InAlMo₂O₈ (P-3m1, no. 164); r²SCAN; calculated smallest direct gap 3.442 eV
MgY₂O₄ (Cmce, no. 64); vdW-DF3-opt2; calculated smallest direct gap 4.077 eV
rhombohedral lanthanum aluminate (R-3c, no. 167), +1% uniaxial strain along [11-20]; DD-PBE0; calculated smallest direct gap 5.545 eV; vs experimental value: unstrained LaAlO3 (perovskite, R-3c): band gap = 5.6 eV
C₂H₆Cl₅SeTa (Cmc2₁, no. 36); HSE06+D3; calculated smallest direct gap 3.315 eV
CCl₃F₃Si (C2/m, no. 12), +1.6% uniaxial strain along [100]; vdW-DF-C09; calculated smallest direct gap 6.328 eV
CH₇P₇O₄ (Pc, no. 7), +1% biaxial strain in the (100) plane; LDA; calculated smallest direct gap 1.386 eV
SiGe4 (R-3m), at 1.5 GPa; evGW0@r²SCAN; calculated smallest direct gap 1.160 eV; vs experimental value: Si0.2Ge0.8 (hexagonal (lonsdaleite, 2H) random alloy, P63/mmc): band gap = 0.57 eV (nanostructure, 4 K, photoluminescence)
beta-tellurium trioxide; PBEsol+D3(BJ); calculated smallest direct gap 1.359 eV
C₈H₈OSe₂ (P-1, no. 2), at 0.5 GPa; HSE06+D3; calculated smallest direct gap 2.671 eV
zinc-blende AlAs (F-43m), at 1.5 GPa; GW (G0W0@PBE); calculated smallest direct gap 3.129 eV; vs experimental value: AlAs (zincblende, F-43m) at ambient pressure: smallest direct gap = 3.02 eV (300 K, earlier measurement quoted from literature)
Tl₄PI (R-3m, no. 166), on the lattice of Cs4PI; optB86b-vdW (remark: doubtful: the gap is so narrow that the bands may be crossed or inverted); calculated smallest direct gap 0.023 eV
LiTlBr₂ (Cmcm, no. 63); DD-r²SCANH; calculated smallest direct gap 5.351 eV